| Compound | Space group | experiment | Functional | Result |
|---|---|---|---|---|
| triclinic C₂₀H₁₉F | P1̄, no. 2 | - | r²SCAN+rVV10 shifted to the HSE06 gap | long-wavelength refractive index 1.81; ε_∞ 3.26; n(589 nm) 1.86; zero-frequency electronic birefringence Δn(0) 0.332; Δn at 589 nm 0.389; Abbe number 18 |
| monoclinic BaTeSe | C2, no. 5 | - | r²SCAN+rVV10 shifted to the HSE06 gap | long-wavelength refractive index 2.90; ε_∞ 8.42; n(589 nm) 2.68; zero-frequency electronic birefringence Δn(0) 1.398; Δn at 589 nm 1.300; optical absorption edge at 1 μm⁻¹ (direct transitions only) 1.51 eV |
| monoclinic C₆H₅N₃ | P2₁/m, no. 11 | - | r²SCAN+rVV10 shifted to the HSE06 gap | long-wavelength refractive index 1.88; ε_∞ 3.53; n(589 nm) 1.96; zero-frequency electronic birefringence Δn(0) 0.784; Δn at 589 nm 0.904; Abbe number 15 |
| C5H3CdN5O2 | P21/c | - | r²SCAN+rVV10 shifted to the HSE06 gap | long-wavelength refractive index 1.82; ε_∞ 3.30; n(589 nm) 1.87; zero-frequency electronic birefringence Δn(0) 0.288; Δn at 589 nm 0.312; Abbe number 21 |
| triclinic K₂AgCr₂O₈·2H₂O | P1̄, no. 2 | - | r²SCAN shifted to the HSE06 gap | long-wavelength refractive index 1.95; ε_∞ 3.78; n(589 nm) 2.08; zero-frequency electronic birefringence Δn(0) 0.167; Δn at 589 nm 0.315; optical absorption edge at 1 μm⁻¹ (direct transitions only) 2.32 eV |
| rhombohedral K₃Y₃ZrS₈ | R3̄m, no. 166 | - | r²SCAN+rVV10 shifted to the HSE06 gap | long-wavelength refractive index 2.21; ε_∞ 4.87; n(589 nm) 2.34; zero-frequency electronic birefringence Δn(0) 0.149; Δn at 589 nm 0.198; Abbe number 11 |
| SrVO(PO4) | C2/c | - | r²SCAN+U shifted to the HSE06 gap | long-wavelength refractive index 2.09; ε_∞ 4.37; n(589 nm) 2.48; zero-frequency electronic birefringence Δn(0) 0.971; Δn at 589 nm 1.787; optical absorption edge at 1 μm⁻¹ (direct transitions only) 2.66 eV |
| K2PtF6 | P-3m1 | refractive index 1.5 (powder, at 589 nm, along c, grain immersion in white light) | r²SCAN shifted to the HSE06 gap | long-wavelength refractive index 1.59; ε_∞ 2.51; n(589 nm) 1.60; zero-frequency electronic birefringence Δn(0) 0.039; Δn at 589 nm 0.041; Abbe number 54 |
| monoclinic FrKF₄ | C2/c, no. 15 | - | r²SCAN shifted to the HSE06 gap | long-wavelength refractive index 1.47; ε_∞ 2.16; n(589 nm) 1.50; zero-frequency electronic birefringence Δn(0) 0.257; Δn at 589 nm 0.306; Abbe number 19 |
| MgCdTe2 | R3m | - | r²SCAN shifted to the HSE06 gap + SOC | long-wavelength refractive index 2.46; ε_∞ 6.05; n(589 nm) 2.76; zero-frequency electronic birefringence Δn(0) 0.008; Δn at 589 nm 0.052; optical absorption edge at 1 μm⁻¹ (direct transitions only) 2.08 eV |
| tetragonal Li₂SrHfF₈ | I4̄, no. 82 | - | r²SCAN shifted to the HSE06 gap | long-wavelength refractive index 1.48; ε_∞ 2.19; n(589 nm) 1.49; zero-frequency electronic birefringence Δn(0) 0.008; Δn at 589 nm 0.009; Abbe number 100 |
| triclinic C₁₃H₁₃F₃N₂O₂ | P1̄, no. 2 | - | r²SCAN+rVV10 shifted to the HSE06 gap | long-wavelength refractive index 1.73; ε_∞ 3.00; n(589 nm) 1.78; zero-frequency electronic birefringence Δn(0) 0.368; Δn at 589 nm 0.429; Abbe number 18 |
| hexagonal Rb₃TeSe | P6̄, no. 174 | - | r²SCAN+rVV10 shifted to the HSE06 gap | long-wavelength refractive index 1.96; ε_∞ 3.86; n(589 nm) 2.08; zero-frequency electronic birefringence Δn(0) 0.162; Δn at 589 nm 0.201; optical absorption edge at 1 μm⁻¹ (direct transitions only) 3.26 eV |
| rhombohedral PaOI | R3̄m, no. 166 | - | r²SCAN+rVV10 shifted to the HSE06 gap | long-wavelength refractive index 3.74; ε_∞ 14.0; n(589 nm) 2.47; zero-frequency electronic birefringence Δn(0) 0.562; Δn at 589 nm 1.371; optical absorption edge at 1 μm⁻¹ (direct transitions only) 0.80 eV |
| Cs2Ho2PuS6 | C2/m | - | r²SCAN+rVV10 shifted to the HSE06 gap | long-wavelength refractive index 2.14; ε_∞ 4.58; n(589 nm) 2.27; zero-frequency electronic birefringence Δn(0) 0.179; Δn at 589 nm 0.278; optical absorption edge at 1 μm⁻¹ (direct transitions only) 2.26 eV |
| Sn4(C2O4)(PO4)2 | P21/c | - | r²SCAN shifted to the HSE06 gap | long-wavelength refractive index 1.87; ε_∞ 3.48; n(589 nm) 1.92; zero-frequency electronic birefringence Δn(0) 0.108; Δn at 589 nm 0.126; Abbe number 23 |